* InB2N2P (space group P3m1): r2SCAN computed band gap 0.56 eV
* Li$_2$MgTiO$_4$ (space group C2): DD-r2SCANH computed band gap 4.57 eV
* CeZnF$_6$ (space group Fm$\bar{3}$m): r2SCAN+U computed band gap 2.58 eV
* Na$_2$SnP$_4$O$_{12}$ (space group P4/n): DD-r2SCANH with spin-orbit coupling computed band gap 7.17 eV
* ZnCN$_2$ (space group R3m): GW (G0W0 from r2SCAN) computed band gap 4.87 eV; vs experiment: ZnCN2 (I-42d): band gap 4.32 eV (indirect gap)
* marcasite-type RuAs2 (space group Pnnm), -1.5% biaxial strain in the (100) plane: HSE06@PBE (remark: doubtful: the step to a band edge, which was taken from another method's bands, may not hold here) computed band gap 0.92 eV; vs experiment: unstrained RuAs2 (Pnnm): band gap 0.8 eV (powder, 300 K, optical reflectance)
* wurtzite MgS: PBEsol computed band gap 3.31 eV
* NbReO$_4$Br$_4$ (space group C2): r2SCAN+rVV10 computed band gap 0.80 eV
* PdSiS (space group Pca2$_1$): HSE06 with spin-orbit coupling computed band gap 0.84 eV
* PtS$_2$ (space group P2$_1$/c): HSE06 with spin-orbit coupling computed band gap 2.40 eV; vs experiment: PtS2 (P-3m1): band gap 0.95 eV (layer-type structure)
* Ba$_4$Ni$_3$Ge$_{20}$ (space group Pm$\bar{3}$n): r2SCAN computed band gap 0.00 eV
* tetragonal LaC2 (space group I4/mmm), +1% biaxial strain in the (001) plane: r2SCAN computed band gap 0.00 eV; vs experiment: unstrained LaC2 (I4/mmm): band gap 0 eV (a metal, no gap)
* Al$_4$GeAs$_4$O$_{18}$ (space group Cmm2): r2SCAN computed band gap 1.79 eV
* ordered Hf$_{0.5}$Ti$_{0.5}$O$_2$ (space group P2/c): HSE06 computed band gap 4.81 eV; vs experiment: Hf0.5Ti0.5O2 (orthorhombic, Pbcn): optical gap 3.42 eV (film, annealed, indirect allowed transition, XPS Hf:Ti 0.38:0.62, optical absorption)
* ordered CuI$_{0.5}$Br$_{0.5}$ (space group P$\bar{4}$m2): HSE06 computed band gap 2.35 eV
* NaMgSb (space group P4/nmm): PBEsol computed band gap 1.00 eV
* cubic BaCl$_2$: GW (G0W0 from PBE) computed band gap 7.85 eV
* InAl$_2$As$_3$ (space group P3m1): HSE06 computed band gap 1.71 eV
* B$_2$AsSb (space group P$\bar{4}$m2), (001)-plane biaxial strain: -0.75%: PBEsol computed band gap 0.66 eV
* hexagonal NbB$_2$, 8 GPa: rev-vdW-DF2 computed band gap 0.00 eV; vs experiment: NbB2 (P6/mmm) at ambient pressure: band gap 0 eV (a metal, no gap)
* Na2MnH2O (space group Cc): HSE06 computed band gap 3.22 eV
* nitratine (NaNO$_3$) (space group R$\bar{3}$c): SCAN computed band gap 3.52 eV
* AgAuO3 (space group Cc): HSE06 computed band gap 1.68 eV
* Mg2Pt2B (space group P4/mbm): PBEsol computed band gap 0.00 eV
* ordered Ge$_{0.25}$Si$_{0.75}$ (space group Cmcm): GLLB-SC computed band gap 0.83 eV
* VO$_2$F (space group Cc), start: r²SCAN: GW (G0W0 from r2SCAN) computed band gap 3.86 eV
* In$_4$Ga$_3$P$_6$As (space group Cm), +3.38% shear deformation between [010] and [100]: HSE06 computed band gap 1.49 eV
* LaAuSb$_2$ (space group P4/nmm): r2SCAN computed band gap 0.00 eV; vs experiment: band gap 0 eV (a metal, no gap)
* ScGaAl$_2$N$_4$ (space group P4mm), -1% uniaxial strain parallel to [001]: PBEsol computed band gap 0.67 eV
* Rb2SnBr5Cl (space group Cm): HSE06 computed band gap 2.31 eV
* ErTa$_3$S$_6$ (space group P6$_3$22): HSE06 (remark: 4f levels left out) computed band gap 0.86 eV
* LiCaBi (space group F$\bar{4}$3m): HSE06 computed band gap 1.94 eV